Simulation summary

Sn3PO4F3 (#146) was studied in PBEsol, where its lowest optical-branch frequency at the BZ center (negative for an imaginary mode) equals 63.87 1/cm, its mean high-frequency relative permittivity equals 3.676, its directionally averaged long-wavelength refractive index equals 1.917 and its optical anisotropy Δn (ne − no) equals 0.000. In experiments on it, the size of the birefringence is 0.027 (at 546 nm, polarizing microscope with Berek compensator).
Within PET-MAD-S 1.6 (machine-learned potential), Ag3ScGa2Se6 (#82) is found to have a C44 of 15.33 GPa, a VRH Poisson's ratio of 0.388, an isotropic aggregate VP of 3.619 km/s, a polycrystalline shear wave velocity of 1.549 km/s and a Debye temperature derived from elastic moduli of 176.5 K.
Within r²SCAN with HSE06 band edges, the amorphous ZrO2–crystalline Zr3HfN4 interface, with 7 interfacial O atoms per nm² (remark: a learned potential made the glass; doubtful) is found to have a hole Schottky barrier of 3.527 eV.
Within r²SCAN+rVV10, Ge2OF2 (C2/m) is found to have an electron effective mass at 15° from [10−1] of 0.95 m_e, a me*[010] of 1.1 m_e and an electron effective mass at 18° from [101] of 3.7 m_e.